DFT-r2SCAN gives intermetallic TiTa₃Cr₈ in P3m1 a mean atomic volume of 13.6 Å³/atom.
DFT-r2SCAN gives ordered TaVGe₀.₅Si₀.₅ in P4mm a mean atomic volume of 14.9 Å³/atom.
DFT (LDA) gives Na2PtI2Br4 in P-1 a mean atomic volume of 27.8 Å³/atom.
DFT-r2SCAN gives the magnesium silicide Mg₄Si in P4/nmm a mean atomic volume of 21.9 Å³/atom.
r2SCAN+D3(BJ) predicts that SO₂ in P2₁ has a mean atomic volume of 17.3 Å³/atom. When SO2 (Aea2) is measured, the volume is 18.45 Å³/atom (143 K, diffraction).
DFT-r2SCAN gives intermetallic HfFe₄Zn in F4̄3m a mean atomic volume of 13.6 Å³/atom.
PET-OMat-S (machine-learned potential) predicts that intermetallic Ru₇Co₃ in P6̄m2 has a mean atomic volume of 13.0 Å³/atom.
r2SCAN+rVV10 predicts that Rb3HfS3 in C2/m has a mean atomic volume of 32.8 Å³/atom.
DFT-PBEsol gives HfSnGe₂O₈ in Cm a mean atomic volume of 12.2 Å³/atom.
r2SCAN+rVV10 predicts that the bismuth selenide BiSe₂ in C2/m has a mean atomic volume of 28.6 Å³/atom.
DFT-PBEsol gives CsRb₂InBr₃Cl in Pm ((001) in-plane biaxial strain of +0.8%) a mean atomic volume of 39.4 Å³/atom.
rVV10 gives Sn₂SiSSe₅ in P3m1 a mean atomic volume of 24.8 Å³/atom.
DFT-r2SCAN gives Mn3Fe2Co2 in Fmmm (at 6 GPa) (remark: doubtful: the run may have ended in a false, metastable or unconverged electronic or spin state) a mean atomic volume of 11.1 Å³/atom.
r2SCAN+U gives K2TlNpCl6 in P21/c a mean atomic volume of 32.8 Å³/atom.
DFT-HSE06 gives intermetallic ZnInCd₃ in Cm a mean atomic volume of 23.7 Å³/atom.
DFT-r2SCAN predicts that Cs₂KRuOF₅ in I4mm has a mean atomic volume of 18.8 Å³/atom.
WC predicts that rutile SnO₂ ((100) in-plane biaxial strain of +1.5%) has a mean atomic volume of 12.7 Å³/atom. When unstrained SnO2 (P42/mnm) is measured, the volume is 11.91 Å³/atom (diffraction).
r2SCAN+D3(BJ) predicts that N2SeS2O2 in C2/c has a mean atomic volume of 17.7 Å³/atom.
DFT-r2SCAN gives the calcium vanadium oxide Ca₂V₂O₇ in P1̄ ((001) in-plane biaxial strain of +1%) a mean atomic volume of 13.3 Å³/atom.
rigid-ion Morse (force field) predicts that the barium titanium oxide BaTi₂O₅ in Pnma ((100) in-plane biaxial strain of +1.5%) has a mean atomic volume of 14.0 Å³/atom. In the lab, unstrained BaTi2O5 (C2) shows a volume of 12.70 Å³/atom (293 K, diffraction).
DFT-r2SCAN predicts that BeAlO(PO₄) in Pnma has a mean atomic volume of 9.4 Å³/atom.
DFT-r2SCAN gives Ti2Zn3Si in P-1 a mean atomic volume of 14.7 Å³/atom.
rev-vdW-DF2 predicts that the barium copper silicide Ba₃Cu₃Si₂ in Cmcm has a mean atomic volume of 26.4 Å³/atom.
r2SCAN+rVV10 predicts that the cesium americium chloride CsAmCl₃ in P4/mbm has a mean atomic volume of 34.0 Å³/atom.
DFT-r2SCAN gives ordered W₀.₅Mo₀.₅O₃ in Cmmm a mean atomic volume of 15.0 Å³/atom.
DFT-r2SCAN predicts that Sr2ScInS5 in Cmc21 has a mean atomic volume of 23.7 Å³/atom.
SevenNet-0 (machine-learned potential) predicts that the titanium molybdenum indium carbide TiMoInC in P6₃mc has a mean atomic volume of 15.0 Å³/atom.
DFT-HSE06 gives Cu₃Hg₂Ga₃Sn₄Te₁₆ in P4̄ a mean atomic volume of 33.0 Å³/atom.
DFT-r2SCAN gives intermetallic YHgGa₂Al in F222 a mean atomic volume of 19.9 Å³/atom.
DFT-PBEsol gives CsMoTeO₆ in P312 a mean atomic volume of 18.0 Å³/atom.
DFT-r2SCAN gives RuNi₃Ge₂Si₂ in Amm2 ([010] axis strained uniaxially by -1%) a mean atomic volume of 12.6 Å³/atom.
DFT-r2SCAN predicts that the barium iridium oxide Ba₂Ir₃O₁₀ in C2/m has a mean atomic volume of 13.0 Å³/atom.